HSE06 hybrid DFT run on orthorhombic ZrHfNiSi₃ (zirconium hafnium nickel silicide) in Amm2 finished: volume = 16 Å^3/atom
HSE06+SOC run on hexagonal BaCaAs₂ (barium calcium arsenide) in P-6m2, free holes finished: 900 K Seebeck coefficient when doped to 1e+18 carriers per cubic centimeter = -157 μV/K, 900 K Seebeck coefficient when doped to 1e+19 carriers per cubic centimeter = 206 μV/K, 900 K Seebeck coefficient when doped to 1e+20 carriers per cubic centimeter = 231 μV/K, 900 K Seebeck coefficient when doped to 1e+21 carriers per cubic centimeter = 113 μV/K
r2SCAN+rVV10 run on monoclinic La₆Sn₂GeTe₃ in C2/m, 119Sn Mössbauer spectrum finished: Sn isomer shift relative to CaSnO₃ or SnO₂ = 2.00 mm/s, Sn Mössbauer ΔEQ = 0.12 mm/s, tin electric field gradient (Vzz) = -1.47 ×10²¹ V/m², EFG asymmetry parameter η at the Sn site = 0.33
r2SCAN+rVV10 shifted to the HSE06 gap run on monoclinic Tl₂OsBr₂Cl₄ in C2/m finished: n(0) = 2.27, ion-clamped dielectric constant = 5.14, n at 589 nm = 2.38, birefringence in the long-wavelength limit = 0.107, birefringence value (Δn) at λ = 589 nm = 0.152, lowest photon energy with direct absorption coefficient α_dir ≥ 1 μm⁻¹ = 1.46 eV
r2SCAN meta-GGA run on Ti3Ir4Al in Pmma finished: E_f = -0.9 eV atom⁻¹
r2SCAN+rVV10 run on tetragonal TaO₂(110) on top of orthorhombic Mo₂C(111) finished: work of separation per unit area = 2.36 J/m^2, d_min (film–substrate) = 2.09 Å, work function of TaO₂ minus that of Mo₂C = 0.12 eV
r2SCAN+rVV10 with HSE06 band edges run on Mg2In2Se5 in P-3m1, In on Mg's site finished: trap level Et − Ev (+1/0) = 1.43 eV, trap depth Ec − Et (+1/0) = 0.01 eV
r2SCAN meta-GGA run on LaCo2AsN in Cmcm finished: theoretical energy band gap = 0.0 eV; vs experimental value: band gap 0 eV (metallic, no gap)
HSE06 hybrid DFT run on tetragonal EuFCl in P4/nmm finished: volume = 20 Å^3/atom
MACE-MPA-0 (machine-learned potential) run on hexagonal CuMnS₂ (copper manganese sulfide) in P6₃/mmc finished: bulk modulus = 64 GPa
r2SCAN+rVV10 run on orthorhombic CaPbHf₂O₆ (calcium lead hafnium oxide) in Imm2, Ag-for-Ca substitution, site fraction 1/4 finished: theoretical max. energy gap near EF = 3.626 eV, theoretical HOMO-LUMO gap = 0.000 eV
r2SCAN+rVV10 and r2SCAN run on rhombohedral HgCdS₂ (mercury cadmium sulfide) in R3m finished: vibrational frequency with the highest IR intensity = 191 cm-1, IR intensity of the most intense mode = 792 km/mol, total integrated IR intensity = 1402 km/mol, highest LO frequency of the IR-active modes = 297 cm-1
HSE06 hybrid DFT run on monoclinic Bi₃MnSe₆ (bismuth manganese selenide) in P2₁/m finished: theoretical band gap in one spin channel = 1.19 eV
r2SCAN+rVV10 run on monoclinic TlInGaI₃ (thallium indium gallium iodide) in P2₁/m, (101) surface finished: surface energy = 0.2 J/m^2
DFT (PBEsol) run on monoclinic Zr₂MnSi₂ (zirconium manganese silicide) in C2/m finished: Debye temperature from elastic constants = 511.6 K
r2SCAN meta-GGA run on Sc4Zn3Al in R-3m finished: net magnetization = 0.0 μB per atom
a test of r2SCAN+U's magnetic order (no splitting calculated) run on hexagonal nickelous oxide (NiO) in P6₃/mmc (remark: not an altermagnet) finished: average altermagnetic spin splitting (HSE06) = 0.000 eV
r2SCANh run on MgHgZn3Te5 in R3m finished: theoretical energy band gap = 1.4 eV
DFT (PBEsol) run on orthorhombic Cd₂HgSTe₂ in Imm2 finished: lowest q = 0 optical phonon frequency ν_opt (minus sign if imaginary) = 21.21 cm-1, orientation-averaged phonon thermal conductivity at 300 K = 1.200 W m⁻¹ K⁻¹, Tr(κL)/3 at 300 K with zero isotopic mass variance = 1.206 W m⁻¹ K⁻¹
r2SCAN meta-GGA run on V2SnC MAX phase in P63/mmc finished: B = 136 GPa
PBEsol+SOC run on tetragonal Fe₅AlSi₄ (iron aluminum silicide) in P4/mmm, (101) surface, film thickness 5.4 Å finished: N(E) within ~0.2 eV of EF = 0.747 states/eV per atom, largest on-site spin moment = 2.212 μB, magnitude of the largest atomic orbital magnetic moment = 0.068 μB
r2SCAN shifted to the HSE06 gap run on monoclinic LuYO₂(O₂) in Cm finished: lowest photon energy with direct absorption coefficient α_dir ≥ 1 μm⁻¹ = 5.99 eV, theoretical onset energy in excess of the band gap Eg = 0.14 eV, lowest photon energy with direct absorption coefficient α_dir ≥ 10 μm⁻¹ = 6.36 eV, α at 589 nm (direct transitions only) = 0.00 per μm, limiting efficiency of a 0.5-micrometre-thick solar cell based on the direct absorption spectrum = 0.0 %
r2SCAN+rVV10 run on tetragonal intermetallic SrPdBi₂ in P4/nmm finished: number of electrons in occupied 4d states per Pd atom = 9.4, centre of gravity of the occupied Pd 4d states with respect to the Fermi energy = -3.05 eV, number of electrons in occupied 6s states per Bi atom = 1.8, centre of gravity of the occupied Bi 6s states with respect to the Fermi energy = -10.89 eV, number of electrons in occupied 6p states per Bi atom = 3.7, centre of gravity of the occupied Bi 6p states with respect to the Fermi energy = -2.38 eV
r2SCAN meta-GGA run on tetragonal MgCd₄Te₅ (magnesium cadmium telluride) in I-4m2, biaxially strained by -1% in the (001) plane finished: lowest q = 0 optical phonon frequency ν_opt (minus sign if imaginary) = 29.32 cm-1
r2SCAN+rVV10 run on rhombohedral K₃TaTeSe₃ in R3m finished: electron density-of-states effective mass = 2.3 m0, CB effective density of states at 300 K = 8.8e+19 cm⁻³, CB1–CB2 separation = 0.00 eV, effective hole mass = 1.5 m0, hole DOS effective mass = 3.2 m0, 300 K effective density of valence-band states NV = 1.4e+20 cm⁻³
r2SCAN meta-GGA run on tetragonal intermetallic HfNi₁₅Zn₄ in P4/mmm finished: total DOS at the Fermi energy calculated with SOC = 0.61 per eV per atom, SOC-corrected cohesive energy = 4.20 eV atom⁻¹
r2SCAN meta-GGA run on ZnSn2O5 in Cmcm finished: splitting of the top two valence bands = 0.58 eV
r2SCAN+rVV10 run on cubic AcH₂(111) on top of trigonal MgCl₂(0001) finished: d_min (film–substrate) = 2.97 Å, interface dipole = 0.407 eV
r2SCAN+SOC run on orthorhombic Ag₂GeTeS₂ in Imm2, mobile electrons (remark: The undoped crystal's own electrons and holes change the coefficient by 10 μV/K or more up to 10¹⁸ per cm³ at 600 K and up to 10¹⁹ at 900 K, and the second set's often at heavier doping and lower temperature too. Those values hang on the gap, and on giving electrons and holes the same relaxation time. r2SCAN usually makes a gap too narrow. HSE06 gives these bands a gap of 0.97 eV) finished: 900 K Seebeck coefficient when doped to 1e+18 carriers per cubic centimeter = -220 μV/K, 900 K Seebeck coefficient when doped to 1e+19 carriers per cubic centimeter = -321 μV/K, 900 K Seebeck coefficient when doped to 1e+20 carriers per cubic centimeter = -215 μV/K, 900 K Seebeck coefficient when doped to 1e+21 carriers per cubic centimeter = -71 μV/K
r2SCAN meta-GGA run on monoclinic TlCr₃S₅ (thallium chromium sulfide) in C2/m finished: electron effective mass along the b axis = 1.7 m0, me* at 6° from the ab-plane normal = 2.1 m0, conduction-band effective mass at 6° from the a axis = 6.2 m0
r2SCAN+rVV10 run on tetragonal La₄YAs₅ (lanthanum yttrium arsenide) in I4/m finished: La-5d N(EF) per eV per La atom = 0.024, La-4f N(EF) per eV per La atom = 0.009, Y-4d N(EF) per eV per Y atom = 0.018, As-4s N(EF) per eV per As atom = 0.00, As-4p N(EF) per eV per As atom = 0.035
r2SCAN meta-GGA run on CaP in P-62m, at 600 K finished: median heat-carrier MFP = 13 nm, median heat-carrier speed = 3.5 km/s, median relaxation time τ of the heat carriers = 3.7 ps